DFT results

Task: estimate the DFT-PBEsol result for Ga2AlP2Sb in Cm (remark: doubtful).
Answer: harmonic average of the effective mass of holes over crystal directions 0.183 m_e

Task: estimate the DFT-r2SCAN result for Ba4SnSiO8 in Pm (remark: doubtful).
Answer: harmonic average of the effective mass of holes over crystal directions 4.962 m_e

Q: What does DFT (LDA) give for AsSF in P2_1?
A: The harmonic average of the effective mass of holes over crystal directions is 0.762 m_e.

Q: What does DFT (LDA) give for BaPdS2 in Cmcm (-2% biaxial strain in the (001) plane) (remark: doubtful)?
A: The harmonic average of the effective mass of holes over crystal directions is 1.333 m_e.

Task: estimate the DFT (LDA) result for MgBiSbF12 in P1 (remark: doubtful).
Answer: harmonic average of the effective mass of holes over crystal directions 4.342 m_e

Task: estimate the SG4 result for LiAg2TaSe4 in I-4 (-4.5% uniaxial strain along [100], other dimensions held) (remark: doubtful).
Answer: harmonic average of the effective mass of holes over crystal directions 1.504 m_e

Q: What does r²SCAN+D3(BJ) give for C2N4O4Se3 in C2/c?
A: The harmonic average of the effective mass of holes over crystal directions is 3.991 m_e.

Q: What does MS2 give for Ba2SrSn2O7 in I4/mmm (at 15 GPa) (remark: doubtful)?
A: The harmonic average of the effective mass of holes over crystal directions is 2.236 m_e.

Q: What does DFT-r2SCAN give for PdGa2Br4Cl2 in I4/mmm (remark: doubtful)?
A: The harmonic average of the effective mass of holes over crystal directions is 1.018 m_e.

Task: estimate the MS1 result for KScTe2 in R-3m.
Answer: harmonic average of the effective mass of holes over crystal directions 0.335 m_e

Task: estimate the r²SCAN+D4 result for C6H5FN2 in P-1 (remark: doubtful).
Answer: harmonic average of the effective mass of holes over crystal directions 4.409 m_e

Task: estimate the WC result for Ca6HfS8 in Fm-3m (+3% uniaxial strain along [111], other dimensions held).
Answer: harmonic average of the effective mass of holes over crystal directions 0.631 m_e

Q: What does DFT-r2SCAN give for CdAlPS in R3m?
A: The harmonic average of the effective mass of holes over crystal directions is 0.375 m_e, the VRH shear modulus G is 33.06 GPa, the Hill Young's modulus EH is 86.56 GPa, the C11 is 123.0 GPa and the C12 is 49.36 GPa.

Q: What does HSE06+D3 give for C5FeO5 in C2/c (+2% biaxial strain in the (001) plane, other dimensions held) (remark: doubtful)?
A: The harmonic average of the effective mass of holes over crystal directions is 7.614 m_e.

Q: What does GLLB-SC give for zinc telluride (ZnTe) in P6_422 (at 6 GPa)?
A: The harmonic average of the effective mass of holes over crystal directions is 0.279 m_e.
Experimentally, ZnTe (phase not stated) at ambient pressure has a hole mass of 0.6 m_e (weighted average).

Q: What does DFT-r2SCAN give for PbGeSi4N8 in I-4?
A: The harmonic average of the effective mass of holes over crystal directions is 1.470 m_e, the VRH shear modulus G is 114.6 GPa, the Hill Young's modulus EH is 294.1 GPa, the C11 is 338.6 GPa and the C12 is 173.9 GPa.

Q: What does GLLB-SC give for CaMg2P2 in P-3m1?
A: The harmonic average of the effective mass of holes over crystal directions is 0.430 m_e.

Task: estimate the DFT-PBEsol result for In2LuAlSe2S4 in P1.
Answer: harmonic average of the effective mass of holes over crystal directions 0.844 m_e, VRH shear modulus G 29.97 GPa, Hill Young's modulus EH 79.57 GPa, maximum phonon frequency at Γ (simulation cell) 334.9 cm^-1, mixing energy relative to In2LuAlS6 and In2LuAlSe6 in the R3 structure 7.849 meV/atom and ν_VRH 0.328

Q: What does r²SCAN+rVV10 give for HfOHI in R-3m?
A: The harmonic average of the effective mass of holes over crystal directions is 0.501 m_e.

Task: estimate the rVV10 result for C4F4S3 in P-1 (remark: doubtful).
Answer: harmonic average of the effective mass of holes over crystal directions 6.167 m_e

Task: estimate the DFT-PBEsol result for Ga4BNP4 in Cm.
Answer: harmonic average of the effective mass of holes over crystal directions 0.235 m_e, VRH shear modulus G 65.62 GPa, Hill Young's modulus EH 163.1 GPa, ν_VRH 0.243 and polycrystalline P-wave velocity 6.658 km s⁻¹

Q: What does TASK give for Al2GeS in I-42d (at 6 GPa)?
A: The harmonic average of the effective mass of holes over crystal directions is 0.542 m_e and the optical transition energy (median) is 5.342 eV.

Task: estimate the r²SCAN+D3(BJ)-ATM result for Cs4BeP2 in R-3m.
Answer: harmonic average of the effective mass of holes over crystal directions 1.258 m_e

Task: estimate the DFT-r2SCAN result for AuAlS2 in P3m1.
Answer: harmonic average of the effective mass of holes over crystal directions 0.571 m_e

Task: estimate the DFT-PBEsol result for Na4Ag2PSb in Amm2.
Answer: harmonic average of the effective mass of holes over crystal directions 0.405 m_e, VRH shear modulus G 16.51 GPa, Hill Young's modulus EH 41.88 GPa, ν_VRH 0.268 and polycrystalline P-wave velocity 3.577 km s⁻¹

Q: What does DFT (LDA) give for Zn3PI3 in Pm?
A: The harmonic average of the effective mass of holes over crystal directions is 0.369 m_e.

Task: estimate the DFT-PBEsol result for half-Heusler titanium cobalt antimonide in F-43m (+1.5% biaxial strain in the (001) plane).
Answer: harmonic average of the effective mass of holes over crystal directions 0.758 m_e, strain energy Es 6.775 meV/atom and ⟨σ∥⟩ (tension positive) 4.517 GPa
In the lab, unstrained TiCoSb (half-Heusler C1b, F-43m) shows a hole mass of 1.9 m_e (single crystal, heavy holes, ARPES).

Task: estimate the DFT-PBEsol result for BaTa2Se2S4 in Cm (at 1 GPa).
Answer: harmonic average of the effective mass of holes over crystal directions 0.401 m_e

Q: What does DFT-HSE06 give for barium monosulfide (BaS) in Pm-3m (at 3 GPa) (remark: doubtful)?
A: The harmonic average of the effective mass of holes over crystal directions is 0.435 m_e.

Task: estimate the DFT (LDA) result for Zn6GeO8 in Fm-3m.
Answer: harmonic average of the effective mass of holes over crystal directions 0.795 m_e